Calculated properties

Ba₂OTe (P4/nmm) by r2SCAN => elastic constant C33 72.56 GPa, elastic constant C44 11.05 GPa, Poisson's ratio (Hill average) 0.308, longitudinal speed of sound in a polycrystal 3.368 km/s, transverse speed of sound in a polycrystal 1.773 km/s, elastic Debye temperature 185.3 K; vs measured: Debye temperature = 158 K (calorimetric, T^3 term of heat capacity)
AlCo₂Zn (P4/mmm) by r2SCAN => unscreened plasma energy of free electrons 3.00 eV, lowest plasmon 17.75 eV, sunlight absorbed by an opaque piece 44 %, daylight through a 10 nm film 23 %, mean interband ε2 from 800 to 2500 nm 38
Sn₃Sr₅ (I4/mcm) by r²SCAN + SOC (remark: The undoped crystal's own electrons and holes change the coefficient by 10 μV/K or more up to 10²¹ per cm³ at 300 K, up to 10²¹ at 600 K and up to 10²¹ at 900 K, and the second set's often at heavier doping and lower temperature too. Those values, of which some even have their sign reversed, hang on the overlap, and on giving electrons and holes the same relaxation time. r2SCAN can close a real gap. HSE06 gives these bands no gap) => undoped Seebeck coefficient (300 K) -9 μV/K, undoped Seebeck coefficient (600 K) -47 μV/K, undoped Seebeck coefficient (900 K) -66 μV/K
Sr2NiH4 (I4/mmm) by SCAN+rVV10 => volume 14.0 Å³/atom
AgAl₂AuO₄ (P-6m2) by r2SCAN (remark: signs depend on the cell's orientation) => piezoelectric strain coefficient (d22) -0.2 pC/N
Ti₂V₂O₇ (P1), randomly substituted solid solution by r²SCAN+U => energy of formation -2.94 eV/atom
Ca₃P₁₄ (P2₁/c) by diffusion Monte Carlo on cohesion (with LDA's fixed nodes, against r²SCAN) => correction by diffusion Monte Carlo to the cohesive energy -0.11 eV per atom
CsCl-type thallium iodide (Pm-3m) by HSE06+D3 => energy of formation -0.67 eV/atom; vs measured: TlI (Cmcm): formation enthalpy = -31.1 kcal/mol (298 K)